- FeGeIrO6 (space group P-31c): r²SCAN+U volume 10 Å^3/atom
- AgAu6Zn6 (space group P6/mmm): r2SCAN meta-GGA volume 16 Å^3/atom
- Ag2CuPS4 (space group Ama2): HSE06 hybrid DFT volume 20 Å^3/atom
- stannite-type Cu2HgSnSe4: r²SCAN+SOC volume 25 Å^3/atom; vs experiment: volume 24.25 Å³/atom (diffraction)
- BaSrRu4As4 (space group P4/mmm): r2SCAN meta-GGA volume 21 Å^3/atom
- Zr2TiNi (space group P4/mmm): GGA-PBEsol volume 18 Å^3/atom
- SrRu2Ge3 (space group Cmcm): r2SCAN meta-GGA volume 18 Å^3/atom
- LiBC (space group P-6m2): GAM volume 8 Å^3/atom